Calculated properties

Within DFT (r2SCAN), TaAuAl2 (P4/mmm, no. 123) is found to have an energy above hull of 99 meV/atom, a cohesive energy of 4.97 eV/atom, a states at Fermi level of 0.32 per eV per atom, an unenhanced Sommerfeld coefficient of 3.00 mJ/(mol K²), a density of 11.19 g/cm³ and a formation energy with spin-orbit coupling of -0.345 eV/atom.
erniggliite (Tl2SnAs2S6) was studied in r2SCAN+rVV10, where its vibrational entropy (50 K) equals 88 J/(mol K), its vibrational entropy (100 K) equals 185 J/(mol K), its vibrational entropy (200 K) equals 327 J/(mol K), its vibrational entropy (298 K) equals 425 J/(mol K), its vibrational entropy (600 K) equals 608 J/(mol K) and its vibrational entropy (1000 K) equals 747 J/(mol K).
CaMg3 (P6_3/mmc, no. 194) was studied in DFT (PBEsol), where its lowest optical phonon at the zone centre (negative if imaginary) equals 71.81 cm⁻¹, its mean linear thermal expansion coefficient at 300 K equals 22.56 10⁻⁶/K, its thermal expansion coefficient across the c axis at 300 K equals 22.41 10⁻⁶/K, its thermal expansion coefficient along the c axis at 300 K equals 22.86 10⁻⁶/K, its mean Grüneisen parameter at 300 K equals 1.376 and its heat capacity at constant pressure at 300 K equals 99.44 J/(mol K).
NiSnAs (P2_1/c, no. 14) was studied in DFT (r2SCAN), where its energy above hull equals 0.0 meV/atom, its cohesive energy equals 3.82 eV/atom, its states at Fermi level equals 0.19 per eV per atom, its unenhanced Sommerfeld coefficient equals 1.32 mJ/(mol K²), its density equals 7.74 g/cm³ and its formation energy with spin-orbit coupling equals -0.227 eV/atom.
ZrTiCSb (P-3m1, no. 164) was studied in DFT (r2SCAN), where its energy above hull equals 85 meV/atom, its cohesive energy equals 5.95 eV/atom, its states at Fermi level equals 0.65 per eV per atom, its unenhanced Sommerfeld coefficient equals 6.16 mJ/(mol K²), its density equals 6.88 g/cm³ and its formation energy with spin-orbit coupling equals -0.812 eV/atom.
rock salt lanthanum monoarsenide (LaAs) was studied in DFT (PBEsol), where its mean linear thermal expansion coefficient at 300 K equals 9.706 10⁻⁶/K, its mean Grüneisen parameter at 300 K equals 1.482, its heat capacity at constant pressure at 300 K equals 48.92 J/(mol K) and its entropy at 298.15 K equals 77.64 J/(mol K).
LaSnF7 (P2_1/c, no. 14) was studied in DFT (r2SCAN), where its isochoric heat capacity (50 K) equals 48.6 J/(mol K), its isochoric heat capacity (100 K) equals 108.0 J/(mol K), its isochoric heat capacity (200 K) equals 166.5 J/(mol K), its isochoric heat capacity (298 K) equals 191.7 J/(mol K), its isochoric heat capacity (600 K) equals 215.1 J/(mol K) and its isochoric heat capacity (1000 K) equals 220.5 J/(mol K).
Within Eliashberg theory (on r2SCAN's linear response, with PBEsol's spin-orbit correction), LuNi4P2 (P4_2/mnm, no. 136) is found to have a Sommerfeld coefficient γ in r2SCAN, with any correction for spin-orbit coupling of 13.38 mJ/(mol K²), a superconducting temperature by anisotropic Eliashberg theory in r2SCAN, with any correction for spin-orbit coupling of 0.0 K, an electron-phonon coupling λ of 0.29, a superconducting temperature by isotropic Eliashberg theory of 0.0 K, a product of λ and the phonons' mean square energy in r2SCAN, with any correction for spin-orbit coupling of 193 meV² and a logarithmic mean energy of the phonons that couple in r2SCAN, with any correction for spin-orbit coupling of 21.2 meV. In the lab, it shows a Sommerfeld coefficient of 15.61 mJ/(mol K²) (below 10 K, from the heat capacity, on a polycrystal).
HfRh2Au (P4/mmm, no. 123) was studied in DFT (r2SCAN), where its energy above hull equals 0.0 meV/atom, its cohesive energy equals 5.92 eV/atom, its states at Fermi level equals 0.67 per eV per atom, its unenhanced Sommerfeld coefficient equals 6.36 mJ/(mol K²), its density equals 15.29 g/cm³ and its formation energy with spin-orbit coupling equals -0.774 eV/atom.
Within PBEsol+DMFT, LaRu2AsP (I4mm, no. 107) is found to have an electronic heat capacity coefficient γ of 5.955 mJ/(mol K²).
CaAu2P4 (Fddd, no. 70) was studied in DFT (r2SCAN), where its energy above hull equals 75 meV/atom, its cohesive energy equals 3.65 eV/atom, its states at Fermi level equals 0.03 per eV per atom, its unenhanced Sommerfeld coefficient equals 0.42 mJ/(mol K²), its density equals 6.13 g/cm³ and its formation energy with spin-orbit coupling equals -0.441 eV/atom.
Within r2SCAN, harmonic, at constant volume, ScZrN2 (P4/mmm, no. 123) is found to have a harmonic heat capacity at 298 K by r2SCAN of 76.4 J/(mol K).
Within DFT (r2SCAN), Sr2ZnSi (Amm2, no. 38) is found to have an energy above hull of 46 meV/atom, a cohesive energy of 2.81 eV/atom, a states at Fermi level of 0.37 per eV per atom, an unenhanced Sommerfeld coefficient of 3.48 mJ/(mol K²) and a density of 3.75 g/cm³.
Within r2SCAN+U, Bi2NiOsO8 (P-1) is found to have an energy above hull of 55 meV/atom, a states at Fermi level of 0.017 per eV per atom, an unenhanced Sommerfeld coefficient of 0.5 mJ/(mol K²), a density of 7.69 g/cm³ and a formation energy with spin-orbit coupling of -1.119 eV/atom.
amorphous Cu50Mo50 was studied in DFT (r2SCAN) (remark: a learned potential made the glass; the alloy has partly unmixed; some cells are partly ordered), where its states at Fermi level equals 0.62 per eV per atom and its bare Sommerfeld coefficient equals 1.8 ×10⁻⁴ k_B/K per atom.
Within r2SCAN+rVV10, ZrSiTe4 (Cmc2_1, no. 36) is found to have an isochoric heat capacity (50 K) of 60.6 J/(mol K), an isochoric heat capacity (100 K) of 105.0 J/(mol K), an isochoric heat capacity (200 K) of 133.8 J/(mol K), an isochoric heat capacity (298 K) of 142.2 J/(mol K), an isochoric heat capacity (600 K) of 147.6 J/(mol K) and an isochoric heat capacity (1000 K) of 148.8 J/(mol K).
beta-brass (CuZn) was studied in DFT (r2SCAN), where its isochoric heat capacity (50 K) equals 16.2 J/(mol K), its isochoric heat capacity (100 K) equals 34.2 J/(mol K), its isochoric heat capacity (200 K) equals 45.0 J/(mol K), its isochoric heat capacity (298 K) equals 47.6 J/(mol K), its isochoric heat capacity (600 K) equals 49.2 J/(mol K) and its isochoric heat capacity (1000 K) equals 49.6 J/(mol K). Measurements on it find a heat capacity of 49.2 J/(mol K) (298 K).
Within DFT (r2SCAN), U3Pt4Ga2 (C2/m, no. 12) is found to have an energy above hull of 0.0 meV/atom, a cohesive energy of 5.87 eV/atom, a states at Fermi level of 0.67 per eV per atom, an unenhanced Sommerfeld coefficient of 14.13 mJ/(mol K²), a density of 15.51 g/cm³ and a formation energy with spin-orbit coupling of -0.895 eV/atom.
Hf3MnNi12 (P4/mmm) was studied in DFT (r2SCAN), where its energy above hull equals 33 meV/atom, its cohesive energy equals 5.28 eV/atom, its states at Fermi level equals 0.28 per eV per atom, its unenhanced Sommerfeld coefficient equals 10.6 mJ/(mol K²), its density equals 10.96 g/cm³ and its formation energy with spin-orbit coupling equals -0.399 eV/atom.
Within DFT (r2SCAN), Y2PtGe6 (Cmce, no. 64) is found to have an energy above hull of 0.0 meV/atom, a cohesive energy of 4.79 eV/atom, a states at Fermi level of 0.18 per eV per atom, an unenhanced Sommerfeld coefficient of 3.78 mJ/(mol K²), a density of 7.52 g/cm³ and a formation energy with spin-orbit coupling of -0.656 eV/atom.
BaIrRhO6 (P312, no. 149) was studied in PBEsol+DMFT, where its electronic heat capacity coefficient γ equals 8.127 mJ/(mol K²).
Hf3Rh5 (Cmmm, no. 65) was studied in DFT (r2SCAN), where its energy above hull equals 8 meV/atom, its cohesive energy equals 6.72 eV/atom, its states at Fermi level equals 0.42 per eV per atom, its unenhanced Sommerfeld coefficient equals 7.92 mJ/(mol K²), its density equals 13.52 g/cm³ and its formation energy with spin-orbit coupling equals -0.941 eV/atom.
Within PBEsol+DMFT, TiNb2CN2 (Cm, no. 8) is found to have an electronic heat capacity coefficient γ of 10.014 mJ/(mol K²).
The (101) surface of Nb2MoGa2 (P4/mbm, no. 127) (7.8 Å thin film) was studied in PBEsol+DMFT, where its electronic heat capacity coefficient γ equals 6.130 mJ/(mol K²).
Within PBEsol+DMFT, NbWSSe3 (P3m1) (-1.6% biaxial strain in the (0001) plane) is found to have an electronic heat capacity coefficient γ of 8.160 mJ/(mol K²).
Ru2AgGa4 (I4/mmm, no. 139) was studied in PBEsol+DMFT, where its electronic heat capacity coefficient γ equals 7.476 mJ/(mol K²).
Within PET-MAD, harmonic, on a structure that the potential relaxed and DFT didn't, Ag4NiTe4 (P-1, no. 2) is found to have a ratio of the lowest phonon gap's upper edge to its lower (1 if there is no gap) by a learned potential of 1.15, a zero-point energy by a learned potential of 17.8 meV per atom and a vibrational entropy at 298 K by a learned potential of 435.6 J/(mol K).
U2PtAl3 (P6_3/mmc, no. 194) was studied in DFT (r2SCAN), where its energy above hull equals 0.0 meV/atom, its cohesive energy equals 5.16 eV/atom, its states at Fermi level equals 0.90 per eV per atom, its unenhanced Sommerfeld coefficient equals 12.72 mJ/(mol K²), its density equals 11.17 g/cm³ and its formation energy with spin-orbit coupling equals -0.607 eV/atom.
Within r2SCAN, harmonic, at constant volume, dihafnium silicide (Hf2Si) (I4/mcm, no. 140) (element: Hf) is found to have a harmonic heat capacity at 298 K by r2SCAN of 68.7 J/(mol K).
BaMn(SeO4)2 (R-3, no. 148) was studied in r2SCAN+U, where its vibrational entropy (50 K) equals 30 J/(mol K), its vibrational entropy (100 K) equals 89 J/(mol K), its vibrational entropy (200 K) equals 194 J/(mol K), its vibrational entropy (298 K) equals 277 J/(mol K), its vibrational entropy (600 K) equals 452 J/(mol K) and its vibrational entropy (1000 K) equals 596 J/(mol K).
Within DFT (r2SCAN), MoNi3Pd3 (P6_3/m, no. 176) is found to have an energy above hull of 66 meV/atom, a cohesive energy of 4.55 eV/atom, a states at Fermi level of 0.57 per eV per atom, an unenhanced Sommerfeld coefficient of 9.31 mJ/(mol K²) and a density of 10.76 g/cm³.
Sc9V3Mo8Ge4Si12 (Pm, no. 6) (element: Ge) was studied in a learned potential, harmonic, at constant volume, on a structure that the potential relaxed and DFT didn't, where its harmonic heat capacity at 298 K by a learned potential equals 781 J/(mol K).